Simulation summary

With r²SCAN, we obtain for cubic TbPt4In [F-43m] a wavelength at the reflectance minimum of 700 nm and a reflectance at the dip minimum of 53 %.
Calculations on trigonal RbYScBr6 [P-31c] with r2SCAN+rVV10 yield a μ_0M_s of 0.036 T.
Calculations on Li3P7 [P212121] with HSE06 yield a computed electronic band gap of 2.5 eV.
Calculations on monoclinic La3RhC4 [C2/m] with r²SCAN yield a Drude plasma energy ħΩ_p of 2.12 eV, an RMS Fermi velocity of 3.77 ×10⁵ m/s, a λ × ρ_0 of 44.2 ×10⁻¹⁶ Ω m², a smallest principal plasma frequency of 1.79 eV, a maximum plasma frequency of 2.60 eV and a ρλ along the most favorable axis of 30.3 ×10⁻¹⁶ Ω m².
With r2SCAN+U, we obtain for CsTlTi4V6O24 [P21] a mass density of 3.66 g/cm³ and a decomposition energy (negative if stable) of -6 meV per atom.
Calculations on argutite (GeO2) (+3% [001]/[110] shear strain) with HSE12s yield a computed minimum direct band gap of 4.652 eV, an E_strained − E_unstrained of 4.353 meV per atom and a shear component of the stress tensor of 5.120 GPa. As measured, unstrained GeO2 (rutile, P42/mnm) has a band gap of 4.68 eV (10 K, optical absorption).
Calculations on La6BiTe5 [C2/m] with r2SCAN+rVV10 yield a La–Te nearest-neighbor distance of 3.24 angstrom and a La–Bi nearest-neighbor distance of 3.25 angstrom.
Calculations on Ba2Ag3ZnBi4 [P-4m2] with r2SCAN+rVV10 yield a formation enthalpy of -0.5 eV atom⁻¹.
With r²SCAN, we obtain for orthorhombic WNi6Ir [Fmmm] an optical reflectivity R at 450 nm of 64 %, an optical reflectivity R at 550 nm of 66 %, an optical reflectivity R at 633 nm of 66 % and an optical reflectivity R at 650 nm of 66 %.
With r²SCAN, we obtain for monoclinic EuHf(PO4)2 [C2/m] a total magnetic moment per atom of 0.6 Bohr magnetons per atom.
With r2SCAN+U, we obtain for cubic BiCuF6 [Fm-3m] a magnitude of m_s(Cu) with SOC of 1.12 μ_B.
With r2SCAN+rVV10, we obtain for monoclinic C14H12MnN2O6 [P21/c] an electron effective mass m* of 10.00 m_e.